Formula, Symmetry, Case, experiment, Theory, Remark, Cell volume per atom [Å³ per atom]
monoclinic SbGa3Se4Te2, Cm, -, -, PET-MAD-S 1.6 (machine-learned potential), -, 29.7
tetragonal Ti2VPdN, P4/mmm, -, -, DFT-r2SCAN, -, 13.3
delafossite AgInO2, R-3m, +2.4% uniaxial strain along [1-100], unstrained AgInO2 (R-3m): volume 14.63 Å³/atom (diffraction), optB86b-vdW, -, 15.1
rhombohedral PbSn, R-3m, -, -, DFT-HSE06, -, 38.4
cubic TaOs2In, Fm-3m, -, -, r2SCAN+rVV10, -, 16.0
trigonal LiPdGaF6, P-31c, -, -, DFT-r2SCAN, -, 11.3
trigonal Pb2Zn2S3Te, P3m1, -, -, MACE-MPA-0 (machine-learned potential), -, 28.6
triclinic Sr3CaAl4O10, P1, -, -, SevenNet-0 (machine-learned potential), -, 12.7
tetragonal GdFe2Si2, I4/mmm, -, -, DFT-r2SCAN, doubtful, 15.1
monoclinic SnSb4Te, P2/m, -, -, r2SCAN+rVV10, -, 29.4
tetragonal Ba2InBi5, I4mm, -, -, DFT-PBEsol, -, 32.3
tetragonal YSc5Ni4, P4/mmm, -, -, DFT-r2SCAN, -, 18.1